Calculated properties

[HSE] MoRh [P2/m], on the lattice of NbRh: density of states within about 0.2 eV of the Fermi level = 0.622 states/eV per atom
[r2SCAN+rVV10] Mo2Ru3Ni3 [P-6m2]: density of states within about 0.2 eV of the Fermi level = 0.775 states/eV per atom
[vdW-DF-C09] hcp indium metal: density of states within about 0.2 eV of the Fermi level = 0.473 states/eV per atom, Drude plasma energy (mean over directions) = 9.752 eV, Drude plasma energy (in the basal plane) = 9.384 eV, Drude plasma energy (along c) = 10.45 eV, resistivity times mean free path, ρλ (mean over directions) = 7.587 10⁻¹⁶ Ω m², resistivity times mean free path, ρλ (in the basal plane) = 8.145 10⁻¹⁶ Ω m²; vs expt.: In (I4/mmm): plasma energy = 10.9 eV (unrestricted Drude plus two-Lorentz fit)
[LDA] HfZrMoCu [F-43m]: density of states within about 0.2 eV of the Fermi level = 0.696 states/eV per atom, mean Fermi velocity = 4.332 10⁵ m/s